DFT results

Within r²SCAN, SrRh3Sn2 (P6/mmm) is found to have an average partial charge on strontium by Bader partitioning of 1.42 e, an average partial charge on rhodium by Bader partitioning of -0.75 e and an average partial charge on tin by Bader partitioning of 0.41 e.
Within r2SCAN+rVV10 with HSE06 band edges, a tetragonal GeO2 (100)/trigonal Ge2Sb2Te5 (0001) junction is found to have a valence band offset Ev(GeO2) − Ev(Ge2Sb2Te5) of -3.80 eV and a conduction band offset Ec(GeO2) − Ec(Ge2Sb2Te5) of -0.382 eV.
tetragonal LaPt4In6 (I-42m) was studied in r²SCAN, where its wavelength at the reflectance minimum equals 740 nm and its dip reflectivity R_dip equals 47 %.
Within r²SCAN, monoclinic Sr3Pt2Cu4 (C2/m) (remark: metallic, and in good metals electrons carry most of the heat) is found to have a Pugh's ratio B/G of 2.26, a longitudinal sound velocity of 3.69 km s⁻¹, a transverse speed of sound of 1.95 km s⁻¹, a mean sound velocity vm of 2.18 km s⁻¹, a T_Debye of 231 K and a minimum lattice thermal conductivity κ_min of 0.53 W m-1 K-1.
Experimentally, Li3Tl (Fm-3m) has a volume of 18.55 Å³/atom (diffraction). Within PBEsol, cubic Li3Tl (Fm-3m) is found to have an average volume per atom of 17.9 Å³/atom.
PtCuAl2 (Fm-3m) was studied in EAM (force field), where its wavenumber of the lowest-lying optical phonon at the Brillouin zone centre (negative if imaginary) equals 119.0 cm^-1.
Within r²SCAN, NbFeP (Pnma) is found to have an absorption cross section per unit volume of a small sphere in water from 400 to 700 nm of 10 μm²/μm³ and an absorption cross section per unit volume of a small sphere in water from 700 to 1350 nm of 2.8 μm²/μm³.
Ba2CaF6 (Immm) was studied in r2SCAN+rVV10, where its formation energy per atom equals -4.20 eV per atom.
Within r²SCAN, tetragonal Ca2Pt3ZnSi4 (P-4m2) is found to have an unscreened plasma energy ħω_pl of 5.3 eV, a vF,rms of 0.72 ×10⁶ m/s, an Allen–Dynes logarithmically averaged phonon energy of 13 meV, an Allen–Dynes root-mean-square phonon frequency ω2 of 21 meV, a λ⟨ω²⟩ of 240 meV² and a phonon energy at which the cumulative electron-phonon coupling λ(ω) reaches half its total of 10 meV.
trigonal barium metaniobate (P-31m) was studied in r²SCAN, where its Pugh's ratio B/G equals 2.64, its longitudinal sound velocity equals 5.33 km s⁻¹, its transverse speed of sound equals 2.68 km s⁻¹, its mean sound velocity vm equals 3.00 km s⁻¹, its T_Debye equals 358 K and its minimum lattice thermal conductivity κ_min equals 0.95 W m-1 K-1.
Within r2SCAN+rVV10, monoclinic LiTlAgBr3 (P2_1/m) is found to have an average partial charge on lithium by Bader partitioning of 0.91 e, an average partial charge on thallium by Bader partitioning of 0.68 e, an average partial charge on silver by Bader partitioning of 0.42 e and an average partial charge on bromine by Bader partitioning of -0.67 e.
Within PET-OMat-S (machine-learned potential), cubic MnPtNiGa (F-43m) is found to have a wavenumber of the lowest-lying optical phonon at the Brillouin zone centre (negative if imaginary) of 103.9 cm^-1.